Compound  Space group  lab value  Functional  Result
β-MoSi2  P6222  MoSi2 (I4/mmm): linear thermal expansion coefficient 9.4 10⁻⁶/K (along c), heat capacity 64.86 J/(mol K) (303 K, 97.8% MoSi2, with Fe2O3 impurity); MoSi2 (tetragonal C11, I4/mmm): linear thermal expansion coefficient 8.4 10⁻⁶/K; MoSi2 (tetragonal, I4/mmm): linear thermal expansion coefficient 8.25 10⁻⁶/K (in the basal plane, 293 to 1343 K)  DFT-PBEsol  frequency of the lowest Γ-point optical mode (negative values denote imaginary frequencies) 193.2 cm^-1; mean linear thermal expansivity at room temperature 6.892 ppm/K; linear thermal expansivity normal to the c-axis at room temperature 7.662 ppm/K; CTE ∥ c at room temperature 5.352 ppm/K; Grüneisen parameter at room temperature 1.730; constant-pressure heat capacity (Cp) at room temperature 63.90 J/(mol K)
Ti2NbPd  Fm-3m  -  r²SCAN, harmonic  ω_upper/ω_lower of the lowest phonon gap (r2SCAN, 1 if none) 1; vibrational zero-point energy at the r²SCAN level 31.4 meV per atom; r²SCAN-calculated S_vib at 298 K 127.6 J/(mol K)
orthorhombic CoTe2  -  heat capacity 75.24 J/(mol K) (298.15 K, adiabatic-shield calorimetry)  r²SCAN, quasi-harmonic to first order, at constant pressure, with the electrons' part, if any  r2SCAN isobaric heat capacity at room temperature 73.8 J/(mol K)
La2PtO4  Cmce  -  DFT-r2SCAN  lattice vibrational entropy at 50 K 16.8 J/(mol K); lattice vibrational entropy at 100 K 53.2 J/(mol K); lattice vibrational entropy at 200 K 121.8 J/(mol K); lattice vibrational entropy at 298 K 176.4 J/(mol K); lattice vibrational entropy at 600 K 287.0 J/(mol K); lattice vibrational entropy at 1000 K 373.1 J/(mol K)
ScZr3N  Pm-3m  -  PET-OMAD-S (machine-learned potential)  frequency of the lowest Γ-point optical mode (negative values denote imaginary frequencies) 164.1 cm^-1; mean linear thermal expansivity at room temperature 6.918 ppm/K; Grüneisen parameter at room temperature 1.269; constant-pressure heat capacity (Cp) at room temperature 111.90 J/(mol K); S(298.15 K) 146.10 J/(mol K)
Co-Ni-Al compound Co2Ni3Al3  Amm2  -  PBEsol+DMFT  linear specific heat coefficient γ 44.416 mJ/(mol K²)
NiInHfS3  P-1  -  DFT-r2SCAN  formation energy relative to the convex hull 105 meV per atom; cohesive energy of the solid 4.78 eV atom⁻¹; Fermi-level density of states 0.18 per eV per atom; unenhanced Sommerfeld coefficient γ 2.64 mJ/(mol K²); volumetric mass density 6.01 g/cm3; DFT+SOC formation energy -1.061 eV atom⁻¹
Mg-Rh-Zn compound Mg5Rh4Zn  P4/mmm  -  DFT-r2SCAN  formation energy relative to the convex hull 51 meV per atom; cohesive energy of the solid 3.60 eV atom⁻¹; Fermi-level density of states 0.39 per eV per atom; unenhanced Sommerfeld coefficient γ 9.1 mJ/(mol K²); volumetric mass density 6.56 g/cm3
lithium copper phosphide Li2CuP  P6_3/mmc  -  DFT-r2SCAN  formation energy relative to the convex hull 0.0 meV per atom; cohesive energy of the solid 3.24 eV atom⁻¹; Fermi-level density of states 0.09 per eV per atom; unenhanced Sommerfeld coefficient γ 0.84 mJ/(mol K²); volumetric mass density 3.37 g/cm3
SrH2  Fm-3m  SrH2 (Pnma): heat capacity 9.61 cal/(mol K) (298.15 K), standard entropy 50 J/(mol K)  DFT-r2SCAN  mean linear thermal expansivity at room temperature 12.61 ppm/K; Grüneisen parameter at room temperature 1.024; constant-pressure heat capacity (Cp) at room temperature 42.00 J/(mol K); S(298.15 K) 47.49 J/(mol K)
BaMg2SbBi  P3m1  -  PET-OMAD-S (machine-learned potential)  frequency of the lowest Γ-point optical mode (negative values denote imaginary frequencies) 59.10 cm^-1; mean linear thermal expansivity at room temperature 14.52 ppm/K; linear thermal expansivity normal to the c-axis at room temperature 9.067 ppm/K; CTE ∥ c at room temperature 25.42 ppm/K; Grüneisen parameter at room temperature 1.255; constant-pressure heat capacity (Cp) at room temperature 122.00 J/(mol K)
lithium copper plutonium oxide LiCuPu2O8  Cmmm  -  r²SCAN+U  formation energy relative to the convex hull 155 meV per atom; Fermi-level density of states 0.03 per eV per atom; unenhanced Sommerfeld coefficient γ 1.0 mJ/(mol K²); volumetric mass density 7.96 g/cm3; electronic density of states N(EF) with SO coupling 0.04 per eV per atom
Co-In compound CoIn2  Fddd  -  PBEsol+DMFT  linear specific heat coefficient γ 8.724 mJ/(mol K²)
Y-Au-In-Ga compound Y2Au4InGa3  P-4m2  -  DFT-r2SCAN  formation energy relative to the convex hull 29 meV per atom; cohesive energy of the solid 3.93 eV atom⁻¹; Fermi-level density of states 0.43 per eV per atom; unenhanced Sommerfeld coefficient γ 10.2 mJ/(mol K²); volumetric mass density 10.52 g/cm3; DFT+SOC formation energy -0.670 eV atom⁻¹
Sc-Pd-Pt compound ScPd3Pt  C2/m  -  DFT-r2SCAN  formation energy relative to the convex hull 95 meV per atom; cohesive energy of the solid 5.09 eV atom⁻¹; Fermi-level density of states 0.55 per eV per atom; unenhanced Sommerfeld coefficient γ 6.50 mJ/(mol K²); volumetric mass density 11.77 g/cm3; DFT+SOC formation energy -0.674 eV atom⁻¹
Ba-Ca-Pd compound Ba2CaPd9  R-3m  -  DFT-r2SCAN  formation energy relative to the convex hull 44 meV per atom; cohesive energy of the solid 4.08 eV atom⁻¹; Fermi-level density of states 0.82 per eV per atom; unenhanced Sommerfeld coefficient γ 23.0 mJ/(mol K²); volumetric mass density 8.92 g/cm3